We ran r2SCAN on CHf3N3Zr (space group No. 47) and found that its volume per atom is 11.9 A^3/atom. When Ba2MgO3 (space group No. 71) is calculated with HSE06 (remark: doubtful: two programs disagree under PBEsol), the volume per atom is 16.9 A^3/atom. When Na2S4ScTi (space group No. 10) is calculated with r2SCAN, the volume per atom is 19.4 A^3/atom. We ran r2SCAN on In2O7Si2 (space group No. 14) and found that its volume per atom is 11.9 A^3/atom. In experiments on In2O7Si2 (C2/m), the volume is 11.89 Å³/atom (300 K, diffraction). When hexagonal antiperovskite Ba3LiN is calculated with r²SCAN+rVV10, the volume per atom is 40.0 A^3/atom. When MoSr3Te5 (space group No. 193) is calculated with r2SCAN, the volume per atom is 31.3 A^3/atom. We ran PBEsol on PPbPd5 (space group No. 123) and found that its volume per atom is 15.8 A^3/atom. We ran PET-OMat-S (machine-learned potential) on Co3Pu (space group No. 166) (+1.5% biaxial strain in the (0001) plane) and found that its volume per atom is 14.0 A^3/atom. When Cr5CsSe8 (space group No. 12) is calculated with r2SCAN, the volume per atom is 22.4 A^3/atom. When As2IrKMn4 (space group No. 123) is calculated with r2SCAN, the volume per atom is 21.7 A^3/atom. When Ag3BO3 (space group No. 194) is calculated with r²SCAN+rVV10, the volume per atom is 13.6 A^3/atom. Experimentally, Ag3BO3 (R32) has a volume of 13.59 Å³/atom (diffraction). When B2FeNaO6 (space group No. 15) is calculated with r2SCAN, the volume per atom is 8.3 A^3/atom. When Al2CaCu4Hf (space group No. 187) is calculated with rVV10, the volume per atom is 16.9 A^3/atom. We ran r2SCAN on F8O5Y6 (space group No. 14) and found that its volume per atom is 13.1 A^3/atom. We ran r2SCAN on BeHgTe2 (space group No. 122) and found that its volume per atom is 28.2 A^3/atom. When BLa2Ru2Si2 (space group No. 12) is calculated with r2SCAN, the volume per atom is 19.6 A^3/atom. We ran r2SCAN on PtS2TeY4 (space group No. 10) and found that its volume per atom is 24.1 A^3/atom. When KAgO2 (space group C2/c) is calculated with MS1, the volume per atom is 20.3 A^3/atom. When cubic Laves phase LaAl2 (space group Fd-3m) is calculated with r2SCAN, the volume per atom is 22.4 A^3/atom. We ran PET-OMAD-S (machine-learned potential) on Au7CuPd (space group No. 149) and found that its volume per atom is 16.1 A^3/atom. We ran r²SCAN+rVV10 on Ge3ScTe6 (space group No. 11) and found that its volume per atom is 29.2 A^3/atom. We ran r2SCAN on Rb2AgBiBr6 (space group Fm-3m) (-2% uniaxial strain along [111]) and found that its volume per atom is 35.7 A^3/atom. We ran MS1 on Ac2FeNaSe6 (space group No. 225) and found that its volume per atom is 24.8 A^3/atom. We ran LDA on orthorhombic EuMnO3 and found that its volume per atom is 10.3 A^3/atom. When EuMnO3 (Pnma) is measured, the volume is 11.67 Å³/atom (diffraction). When In2USnBr8 (space group P-1) is calculated with r²SCAN+U, the volume per atom is 38.5 A^3/atom. We ran r2SCAN on Ti2VSi3 (space group Amm2) (-0.5% biaxial strain in the (010) plane) and found that its volume per atom is 13.8 A^3/atom. When BeS4Zn3 (space group No. 160) is calculated with r2SCAN, the volume per atom is 18.3 A^3/atom. We ran r2SCAN on MnN2Pu2Te2 (space group No. 12) and found that its volume per atom is 20.5 A^3/atom. When WNi6Pt2 (space group P-1) is calculated with r2SCAN, the volume per atom is 12.2 A^3/atom. When MnCo (space group P4/mmm) is calculated with PBEsol, the volume per atom is 10.4 A^3/atom. When K3Cr2P3S12 (space group P21/c) is calculated with r²SCAN+rVV10, the volume per atom is 25.7 A^3/atom. Experimentally, it has a volume of 25.68 Å³/atom (diffraction). We ran r2SCAN on GaLi4 (space group No. 166) and found that its volume per atom is 16.5 A^3/atom.